Experimentally, MgTiO3 (LiNbO3-type, R3c) has a = 5.077, c = 13.716 Å (quenched from 21 GPa and 1600 °C, measured at ambient pressure, powder X-ray diffraction). Experimentally, unstrained MgTiO3 (R-3) has a density of 3.85 g/cm³. LiNbO3-type MgTiO3 (biaxially strained by -2% in the (0001) plane) was studied in HSE06, where its unit-cell edge length a equals 4.959 Å, its unit cell dimension c equals 13.89 Å, its crystallographic density D_x equals 4.047 g/cm^3, its mean NN distance equals 1.867 Å, its smallest first-neighbour distance of oxygen equals 1.831 Å and its d_max from O to its first coordination shell equals 2.119 Å. tetragonal NaGaBr2 (space group #123) was studied in r2SCAN+rVV10, where its electron band mass equals 0.29 mₑ. orthorhombic RbCsAu4AsP (space group #22) was studied in revPBE0, where its median optical excitation energy equals 3.985 eV. Measurements on TaF5 (C2/m) find a density of 5 g/cm³. tetragonal TaF5 (space group #85) was studied in r2SCAN+D3(BJ), where its crystallographic density D_x equals 5.782 g/cm^3, its mean NN distance equals 1.881 Å, its unit-cell edge length a equals 6.199 Å, its unit cell dimension c equals 4.124 Å and its average distance from the Ta site to its 5 nearest neighbors equals 1.882 Å. Within r2SCAN+rVV10 with HSE06 band edges, a V_{N} center in triclinic C16H12N2O8 (space group #2) (Wyck. 2i, x/a = 0.23, y/b = 0.19, z/c = 0.63) is found to have a charge-state transition level (0/-) referenced to the VBM of 2.90 eV and a charge-state transition level (0/-) under the CBM of 0.35 eV. monoclinic AgAuCl4 (space group #15) was studied in r2SCAN+D3(BJ)-ATM+SOC, where its ΔE_f equals -0.58 eV atom⁻¹. Within vdW-DF-C09, tetragonal Sc3Pt2Zn (space group #123) is found to have a V/N of 17.3 Å³ per atom. Within r2SCAN with HSE06 band edges, a V_{K} center in monoclinic KNd(SO4)2·H2O (space group #14) (remark: further charges may be stable) is found to have a ZPL position for electron capture by a center of charge 0 of 5.80 eV, a lattice reorganization energy λ (e⁻ capture, initial q = 0) of 1.97 eV, an average phonon energy ⟨ħω⟩ for electron trapping at a defect of charge 0 of 74 meV, a configuration-coordinate crossing-point barrier for electron capture by the 0 charge state of 1.86 eV, a PL band maximum ħω_max for radiative capture of a CBM electron in charge state 0 of 3.83 eV and an emission FWHM at 300 K for electron capture in charge state 0 of 0.95 eV. Within r2SCAN, orthorhombic MgCd2S3 (space group #44) is found to have an elastic constant C11 of 91.1 GPa, an elastic constant C12 of 36.2 GPa, an elastic constant C13 of 53.6 GPa, an elastic constant C22 of 91.0 GPa, an elastic constant C23 of 53.2 GPa and an elastic constant C33 of 72.8 GPa. Within r2SCAN+rVV10, CdInAsS (space group R3m) is found to have a ΔE_f of -0.55 eV atom⁻¹. Within HSE06, the F_{O}–H_{i} complex in wurtzite BeO is found to have a charge-state transition level (2+/0) referenced to the VBM of 4.35 eV, a charge-state transition level (2+/0) under the CBM of 5.23 eV, a charge-state transition level (0/2-) referenced to the VBM of 8.53 eV and a charge-state transition level (0/2-) under the CBM of 1.05 eV. Within AM05, a Br_{Te} center (12-fold site) in keithconnite (Pd20Te7) (1 of 14 replaced) (remark: doubtful: it includes the strain energy of another functional's geometry) is found to have a substitutional energy of 1.82 eV. Within r2SCAN, Pd2Ag5Au2 (space group P-1) is found to have a Pd 4d projected DOS at the Fermi level (states/eV per Pd atom) of 0.29, an Ag 4d projected DOS at the Fermi level (states/eV per Ag atom) of 0.043 and an Au 5d projected DOS at the Fermi level (states/eV per Au atom) of 0.077. When Pt2Si (I4/mmm) is measured, a = 3.948, c = 5.963 Å (diffraction) and the density is 16.268 g/cm³ (X-ray). tetragonal Pt2Si (space group #139) was studied in r2SCAN, where its unit-cell edge length a equals 3.942 Å, its unit cell dimension c equals 5.964 Å, its crystallographic density D_x equals 14.99 g/cm^3, its mean NN distance equals 2.472 Å, its smallest first-neighbour distance of platinum equals 2.472 Å and its d_max from Pt to its first coordination shell equals 2.982 Å. Within r2SCAN+rVV10, orthorhombic C3F4 (space group #60) (remark: without LO-TO splitting) is found to have a highest-frequency Γ mode without LO–TO splitting of 1997 cm^-1. Electrons in BiGa3(BO3)4 (space group R32) was studied in HSE06+SOC, where its absolute Seebeck coefficient S(T = 900 K) at doping level N = 1e+18 cm⁻³ equals -789 uV/K, its absolute Seebeck coefficient S(T = 900 K) at doping level N = 1e+19 cm⁻³ equals -590 uV/K, its absolute Seebeck coefficient S(T = 900 K) at doping level N = 1e+20 cm⁻³ equals -392 uV/K and its absolute Seebeck coefficient S(T = 900 K) at doping level N = 1e+21 cm⁻³ equals -190 uV/K.